Within r2SCAN, Mg2AgAu [#123] is found to have a ħω_p of 8.23 eV, a r.m.s. Fermi speed of 13.1 ×10⁵ m/s, a figure of merit ρ0λ of 9.77 ×10⁻¹⁶ Ω m², a minimum plasma frequency of 8.12 eV, a Drude plasma energy (maximum over directions) of 8.28 eV and a resistivity–mean free path product along the best axis of 9.60 ×10⁻¹⁶ Ω m².

Within r²SCAN+rVV10, C17H15NNiO5S [#2] is found to have a Vzz(N) of -7.26 ×10²¹ V/m², a quadrupole asymmetry parameter for nitrogen of 0.08, a magnitude of e²qQ/h at the N site of 3.59 MHz, a highest NQR transition frequency for N of 2.77 MHz, a Vzz(Ni) of 9.27 ×10²¹ V/m² and a quadrupole asymmetry parameter for nickel of 0.02.

Within HISS, the (100) surface of CaHOF [Pmn21] (10.6 Å film) is found to have a calculated smallest valence-to-conduction band gap at the same k-point of 6.619 eV.

Ca2ScSbO6 [#14] was studied in r2SCAN, where its total (electronic + ionic) dielectric constant equals 17.8.

SrAl4O7(001) on a Th3Sb4(110) substrate was studied in r²SCAN+rVV10 with HSE06 band edges, where its barrier height for holes going from the film to the substrate equals -4.48 eV and its barrier height for electrons going from the substrate to the film equals 0.972 eV.

Within r2SCAN, Ca3Ru4Ge4 [#217] is found to have a magnetization M of 0.00 μB per atom.

BaAuSb [#194] was studied in PBEsol, where its mean atomic volume equals 30.0 Å^3/atom. Experiment gives it a volume of 30.23 Å³/atom (diffraction).

Within r2SCAN, Y2MgPtO6 [#146] is found to have an electron DOS mass mde of 5.3 m₀, a 300 K effective density of conduction-band states NC of 3.1e+20 cm⁻³, a splitting between the lowest and second-lowest conduction bands of 0.33 eV, a mh* of 2.5 m₀, a hole density-of-states effective mass of 5.2 m₀ and a 300 K effective density of valence-band states NV of 3e+20 cm⁻³.

Within PBEsol, RbPtO6I [#149] is found to have a second-order elastic constant C33 of 51.89 GPa, a second-order elastic constant C44 of 13.94 GPa, an isotropic Poisson ratio (VRH) of 0.305, a polycrystalline P-wave velocity of 4.017 km/s, an isotropic aggregate VS of 2.127 km/s and an elastic Debye temperature θD of 277.9 K.

Within r²SCAN with HSE06 band edges, Be2GeSiP4 [#82] is found to have a p-type pinning energy E_pin(p) − E_VBM of -0.09 eV and an n-type doping limit below the CBM of -0.38 eV.

Within r2SCAN, LaY4Au5 [#123] (remark: metallic, and in good metals electrons carry most of the heat) is found to have a Pugh ratio (K/G) of 2.90, a P-wave velocity VP of 3.56 km/s, a shear-wave speed cs of 1.73 km/s, an average sound speed v_avg of 1.95 km/s, a Debye temperature of 202 K and a κL,min of 0.47 W/mK.

Within r²SCAN + spin-orbit coupling, electron carriers in Ba2Te3 [#2] (remark: The undoped crystal's own electrons and holes change the coefficient by 10 μV/K or more up to 10¹⁸ per cm³ at 900 K, and the second set's often at heavier doping and lower temperature too. Those values hang on the gap, and on giving electrons and holes the same relaxation time. r2SCAN usually makes a gap too narrow. HSE06 gives these bands a gap of 1.41 eV) is found to have a thermopower at 300 K for a doping level of 1e+18 cm⁻³ of -508 μV/K, a thermopower at 300 K for a doping level of 1e+19 cm⁻³ of -311 μV/K, a thermopower at 300 K for a doping level of 1e+20 cm⁻³ of -132 μV/K and a thermopower at 300 K for a doping level of 1e+21 cm⁻³ of -40 μV/K.